Simulation summary

crystal; symmetry; system; functional; remark; result; lab value
Ca7UGe8; No. 35; -; r²SCAN; -; mean atomic volume 24.5 Å³ per atom; -
CaMg2Bi2; No. 164; under an applied pressure of 4 GPa; GGA-PBEsol; -; "lattice constant a 4.612 Å; lattice parameter c 7.331 Å; ρ 6.230 g/cm³; mean nearest-neighbor separation 2.911 Å; minimum first-shell distance around Ca 3.163 Å; distance from Ca to its farthest first-shell neighbor 3.163 Å"; "CaMg2Bi2 (Al2CaSi2 type, P-3m1) at ambient pressure: density 5.8 g/cm³ (direct density measurement); CaMg2Bi2 (CaAl2Si2 type, trigonal, P-3m1) at ambient pressure: a = 4.733, c = 7.678 Å (300 K, neutron powder diffraction)"
Ca2Ti5O12; P-1; -; r²SCAN; -; mean atomic volume 12.6 Å³ per atom; -
Li2CdTiO4; No. 121; -; r²SCAN, for one domain at 0 K; -; unsigned longitudinal piezoelectric modulus d in the c direction 0.0 pC/N; -
TlScSe2; No. 194; -; r²SCAN+rVV10; -; "ρ 6.61 g/cm³; energy relative to competing phases -46 meV atom⁻¹; cohesive energy (E_coh) 4.45 eV/atom"; -
delafossite InAgO2; R-3m; -; GGA-PBEsol; doubtful: the gap is so narrow that the bands may be inverted; average electron effective mass 0.30 m_0; -
AgPbCl3; No. 161; -; r²SCAN+rVV10; -; "modulus of rigidity 4 GPa; Young's modulus of elasticity 12 GPa"; -
BiVO4; Pbcn; -; G0W0 from r²SCAN; -; bandgap calculated with G0W0 3.94 eV; -
ordered AlP0.5Sb0.5; No. 156; -; GGA-PBEsol; -; mean atomic volume 24.6 Å³ per atom; -
aluminum nitride; No. 225; -; DFT-LDA; -; theoretical direct band gap 6.108 eV; AlN (F-43m): smallest direct gap 5.93 eV (film, spectroscopic ellipsometry)
indium phosphide; -; +1% [111] uniaxial strain; GFN1-xTB (tight binding); -; "strain energy 0.713 meV atom⁻¹; uniaxial stress σ (positive in tension) 0.870 GPa"; -
ThZrSn; I4/mmm; -; GGA-PBE; -; net spin moment 0.00 μB per atom; -
rock salt barium sulfide; No. 225; under an applied pressure of 1.5 GPa; GW (G0W0 from PBE); -; theoretical direct band gap 3.530 eV; BaS (NaCl structure, Fm-3m) at ambient pressure: smallest direct gap 3.94 eV (2 K, at X)
SnIn2; Fm-3m; on the lattice of AuIn2; r²SCAN; doubtful; "D(E) averaged from about 0.2 eV below to about 0.2 eV above E_F 0.187 states/eV per atom; average v_F 9.357 10⁵ m/s"; -
ordered Ge0.5Si2.5N4; No. 6; under biaxial strain of +1.5% in the (001) plane, other dimensions fixed; PET-OMat-S (machine-learned potential); -; "strain energy 7.725 meV atom⁻¹; mean in-plane stress σ_∥ (positive = tensile) 7.340 GPa"; -
NbSeTe; No. 164; nanosheet, 1 layer thick; PBE+D3(BJ); -; cleaving energy 0.59 J/m2; -